Calculated properties

Task: estimate the r2SCAN meta-GGA result for Nb2ScYSi2 [Ima2].
Answer: density of states within about 0.4 eV of the Fermi level 0.718 states/eV per atom

Q: What does r2SCAN meta-GGA give for Y3ZrAs4 [Cmmm]?
A: The density of states within about 0.2 eV of the Fermi level is 0.234 states/eV per atom, the shear modulus (Hill average) is 63.02 GPa, the Young's modulus (Hill average) is 154.0 GPa, the Poisson's ratio (Hill average) is 0.222, the longitudinal speed of sound in a polycrystal is 5.490 km/s and the transverse speed of sound in a polycrystal is 3.284 km/s.

Task: estimate the r2SCAN meta-GGA result for Zn4RhNiLa2 [Amm2].
Answer: shear modulus 27.1 GPa, Young's modulus 73.1 GPa, Poisson ratio 0.35, density 7.65 g/cm³, hydrostatic bulk modulus 78.1 GPa and universal anisotropy index 3.6

Task: estimate the HSE06 with spin–orbit coupling result for free carriers (electrons) in Pd4Zr2HfAs4 [Pm].
Answer: highest power factor over relaxation time (300 K) 0.62 ×10¹⁰ W/(m K² s), highest power factor over relaxation time (600 K) 2.3 ×10¹⁰ W/(m K² s) and highest power factor over relaxation time (900 K) 3.6 ×10¹⁰ W/(m K² s)

Q: What does r2SCAN meta-GGA give for Ga3AgBa2 [Fmmm]?
A: The plasma frequency is 2.79 eV, the rms Fermi velocity is 4.09 ×10⁵ m/s, the resistivity times mean free path is 28.7 ×10⁻¹⁶ Ω m², the lowest plasma frequency is 1.52 eV, the highest plasma frequency is 3.33 eV and the resistivity times mean free path along best axis is 21.7 ×10⁻¹⁶ Ω m².

Task: estimate the r2SCAN meta-GGA result for V3Ta2Si [P63/mmc].
Answer: reflectance (450 nm) 56 %, reflectance (550 nm) 57 %, reflectance (633 nm) 61 % and reflectance (650 nm) 61 %

Task: estimate the r²SCAN with spin–orbit coupling result for holes in the valence band of LiH3As2O7 [C2/m] (remark: The holes are so heavy that they may hop rather than move in bands, which the calculation assumes).
Answer: highest power factor over relaxation time (300 K) 4.0 ×10¹⁰ W/(m K² s), highest power factor over relaxation time (600 K) 6.0 ×10¹⁰ W/(m K² s) and highest power factor over relaxation time (900 K) 7.0 ×10¹⁰ W/(m K² s)

Q: What does r²SCAN+rVV10 give for Pbcn V2C(010) on P-4m2 InGaSb2(100) [zincblende (110)] (remark: this method failed a lab check: work of separation)?
A: The work of separation is 2.46 J/m².

Q: What does r2SCAN meta-GGA give for InZr6C [R-3]?
A: The net moment is 0.13 μB/atom.

Q: What does r²SCAN+rVV10 give for BiSe2 [C2/m]?
A: The electron mass (at 8° from [10−1]) is 0.13 m_e, the electron mass (at 3° from [101]) is 0.34 m_e and the electron mass (along b) is 0.74 m_e.

Task: estimate the r2SCAN meta-GGA result for Am7O12 [R-3].
Answer: plasma frequency 0.57 eV, rms Fermi velocity 0.78 ×10⁵ m/s, resistivity times mean free path 124 ×10⁻¹⁶ Ω m², lowest plasma frequency 0.52 eV, highest plasma frequency 0.67 eV and resistivity times mean free path along best axis 97.9 ×10⁻¹⁶ Ω m²

Task: estimate the r2SCAN meta-GGA result for NiSbAs [Pmn21].
Answer: quadrupole coupling size (Sb) 131 MHz, highest NQR line (Sb) 37.8 MHz, field gradient Vzz (As) 8.39 ×10²¹ V/m², field gradient's asymmetry (As) 0.04, quadrupole coupling size (As) 63.1 MHz and highest NQR line (As) 31.6 MHz

Task: estimate the PET-OMat-S (machine-learned potential) result for WBi2O6 [Aea2] (4 GPa).
Answer: volume 13.7 Å³/atom
When WBi2O6 (Pca21) at ambient pressure is measured, the volume is 13.53 Å³/atom (296 K, diffraction).

Task: estimate the DFT (PBEsol) result for RuOsP4 [P2/m] (remark: doubtful).
Answer: mean electronic relative permittivity 18.64, mean lattice thermal conductivity at 300 K 39.92 W/(m K), mean lattice thermal conductivity at 300 K with a single isotope of each element 41.83 W/(m K) and long-wavelength refractive index (mean over directions) 4.317

Q: What does r2SCAN meta-GGA give for Cu2GeS3 [Imm2]?
A: The states at the Fermi level is 0.036 per eV per atom.

Q: What does r2SCAN meta-GGA give for Zn4YBa3 [P4/mmm]?
A: The states at the Fermi level is 0.62 per eV per atom.